First-principles data

We ran harmonic phonons (r²SCAN+U+rVV10, with PBEsol+U's Born charges) on CoB2O3F2 in Cmc2_1 and found that its ratio of the lowest phonon gap's upper edge to its lower (1 if there is no gap) by r2SCAN+U is 1.07, its zero-point energy by r2SCAN+U is 104.7 meV per atom, its vibrational entropy at 298 K by r2SCAN+U is 101.6 J/(mol K) and its harmonic heat capacity at 298 K by r2SCAN+U is 116.0 J/(mol K).
When NiCoO2 in R-3m is calculated with harmonic phonons (r²SCAN+U, with PBEsol+U's Born charges), the ratio of the lowest phonon gap's upper edge to its lower (1 if there is no gap) by r2SCAN+U is 1, the zero-point energy by r2SCAN+U is 57.9 meV per atom, the vibrational entropy at 298 K by r2SCAN+U is 78.0 J/(mol K) and the harmonic heat capacity at 298 K by r2SCAN+U is 81.6 J/(mol K).
We ran harmonic phonons (r²SCAN+U, with PBEsol+U's Born charges) on ZnFe7O8 in P-1 and found that its ratio of the lowest phonon gap's upper edge to its lower (1 if there is no gap) by r2SCAN+U is 1, its zero-point energy by r2SCAN+U is 52.9 meV per atom, its vibrational entropy at 298 K by r2SCAN+U is 352 J/(mol K) and its harmonic heat capacity at 298 K by r2SCAN+U is 336 J/(mol K).
When rock-salt cobalt monoxide (CoO) is calculated with harmonic phonons (r²SCAN+U, with PBEsol+U's Born charges), the ratio of the lowest phonon gap's upper edge to its lower (1 if there is no gap) by r2SCAN+U is 1, the zero-point energy by r2SCAN+U is 55.0 meV per atom, the vibrational entropy at 298 K by r2SCAN+U is 41.4 J/(mol K) and the harmonic heat capacity at 298 K by r2SCAN+U is 41.6 J/(mol K). When CoO (Fm-3m) is measured, the standard entropy is 53 J/(mol K) (298.15 K, evaluated compilation) and the heat capacity is 55.2 J/(mol K) (298.15 K, evaluated compilation).
We ran r²SCAN+U, harmonic on LiNi3O4 in C2/m and found that its ratio of the lowest phonon gap's upper edge to its lower (1 if there is no gap) by r2SCAN+U is 1, its zero-point energy by r2SCAN+U is 64.8 meV per atom and its vibrational entropy at 298 K by r2SCAN+U is 137.6 J/(mol K).
We ran r²SCAN+U, harmonic on rubidium hexafluorotitanate (Rb2TiF6) in P-3m1 (element: Ti) and found that its ratio of the lowest phonon gap's upper edge to its lower (1 if there is no gap) by r2SCAN+U is 1.06, its zero-point energy by r2SCAN+U is 44.8 meV per atom, its vibrational entropy at 298 K by r2SCAN+U is 276.3 J/(mol K), its harmonic heat capacity at 298 K by r2SCAN+U is 193.5 J/(mol K), its mean frequency of Ti's vibrations by r2SCAN+U is 362 cm⁻¹ and its root-mean-square displacement of Ti along one axis at 298 K by r2SCAN+U is 0.108 Å.
We ran r²SCAN+U, harmonic on CeMgF6 in R-3 and found that its ratio of the lowest phonon gap's upper edge to its lower (1 if there is no gap) by r2SCAN+U is 1.4, its zero-point energy by r2SCAN+U is 47.4 meV per atom and its vibrational entropy at 298 K by r2SCAN+U is 217.6 J/(mol K).
We ran harmonic phonons (r²SCAN+U, with PBEsol+U's Born charges) on Li9Cr2F15 in P-3 and found that its ratio of the lowest phonon gap's upper edge to its lower (1 if there is no gap) by r2SCAN+U is 1, its zero-point energy by r2SCAN+U is 61.2 meV per atom, its vibrational entropy at 298 K by r2SCAN+U is 491 J/(mol K) and its harmonic heat capacity at 298 K by r2SCAN+U is 517 J/(mol K).
When NiCoF4 in Cmmm is calculated with harmonic phonons (r²SCAN+U, with PBEsol+U's Born charges), the ratio of the lowest phonon gap's upper edge to its lower (1 if there is no gap) by r2SCAN+U is 1, the zero-point energy by r2SCAN+U is 52.1 meV per atom, the vibrational entropy at 298 K by r2SCAN+U is 135.6 J/(mol K) and the harmonic heat capacity at 298 K by r2SCAN+U is 126.6 J/(mol K).
We ran harmonic phonons (r²SCAN+U, with PBE+U's Born charges) on MnB2O4 in I-4 and found that its ratio of the lowest phonon gap's upper edge to its lower (1 if there is no gap) by r2SCAN+U is 1, its zero-point energy by r2SCAN+U is 109.9 meV per atom, its vibrational entropy at 298 K by r2SCAN+U is 79.8 J/(mol K) and its harmonic heat capacity at 298 K by r2SCAN+U is 95.9 J/(mol K).
We ran harmonic phonons (r²SCAN+U, with PBEsol+U's Born charges) on Li3CoF5 in P2_1 and found that its ratio of the lowest phonon gap's upper edge to its lower (1 if there is no gap) by r2SCAN+U is 1, its zero-point energy by r2SCAN+U is 55.9 meV per atom, its vibrational entropy at 298 K by r2SCAN+U is 184.5 J/(mol K) and its harmonic heat capacity at 298 K by r2SCAN+U is 186.3 J/(mol K).
We ran harmonic phonons (r²SCAN+U, with PBE+U's Born charges) on Ni3CoO4 in R-3m and found that its ratio of the lowest phonon gap's upper edge to its lower (1 if there is no gap) by r2SCAN+U is 1, its zero-point energy by r2SCAN+U is 59.2 meV per atom, its vibrational entropy at 298 K by r2SCAN+U is 152.0 J/(mol K) and its harmonic heat capacity at 298 K by r2SCAN+U is 162.4 J/(mol K).